Calculated properties

C2N2S3Zr (space group P1)
functional: r²SCAN+rVV10
ΔE vs. competing phases: 349 meV/atom

ordered NaMg0.5Zn0.5As (space group P-4m2)
functional: PBE0@PBE
theoretical bandgap: 1.85 eV

CuGe2La (space group Cmcm)
functional: phonons alone in PBEsol, at 300 K
electron mean free path at 300 K: 8.5 nm

Cd5PbSe6 (space group P3m1), (0001) plane strained biaxially by +2.4%
functional: GGA-PBE
remark: doubtful
strain energy: 6.600 meV/atom

Al2PAs (space group P-4m2), -1% biaxial strain in the (001) plane
functional: GGA-PBEsol
compression modulus: 83 GPa

molybdenum (Mo) (space group Im-3m)
functional: GGA-PBEsol
atomic volume: 15.4 Å3/atom
observed: volume 15.58 Å³/atom (diffraction)

Na2OSr2Te2 (space group I4/mmm)
functional: HSE
theoretical bandgap: 2.74 eV

4H-SiC, doped with 10^19.5 cm⁻³ Al, grown at 1850 °C with anion share 1
functional: HSE06 defect energies in mass action
log₁₀ of the hole density in cm⁻³: 18.31
dopant supersaturation: -0.291 eV

MgO16Sb2Ti5 (space group Cmmm)
functional: r²SCAN
formation energy per atom: -2.79 eV/atom

L12 LaPd3 (space group Pm-3m), (001) plane strained biaxially by -3.6%
functional: PET-OMAD-S (machine-learned potential)
lowest q = 0 optical phonon frequency ν_opt (minus sign if imaginary): -94.63 cm^-1

Bi2ClF5 (space group Cm)
functional: optB86b-vdW
ρ: 6.81 g/cm3

sodium oxalate (Na2C2O4) (space group Immm)
functional: PBE0
net spin moment: 0.00 μB/atom

CdLiPd2 (space group P4/mmm)
functional: r²SCAN
formation energy per atom: -0.45 eV/atom

RuCu2Al (space group P-3m1)
functional: r²SCAN
compression modulus: 179 GPa

AlB2-type zirconium diboride, pressure: 7.5 GPa
functional: PET-OMAD-S (machine-learned potential)
polycrystalline shear modulus in the Voigt-Reuss-Hill approximation: 217.9 GPa
E_Hill: 503.1 GPa
elastic stiffness coefficient c11: 550.1 GPa
elastic stiffness coefficient c12: 50.53 GPa
elastic stiffness coefficient c13: 148.6 GPa
elastic stiffness coefficient c33: 392.7 GPa
observed: ZrB2 (P6/mmm) at ambient pressure: shear modulus 221.2 GPa, Young's modulus 500 GPa (298 K, common value for TiB2, ZrB2 and HfB2), C11 567.8 GPa (single crystal, 300 K), C12 56.9 GPa (single crystal, 300 K), C13 120.5 GPa (single crystal, 300 K), C33 436.1 GPa (single crystal, 300 K)

inverse perovskite lithium barium fluoride
functional: GW (G0W0@PBE)
theoretical minimum direct energy gap: 9.876 eV
observed: band gap 9.8 eV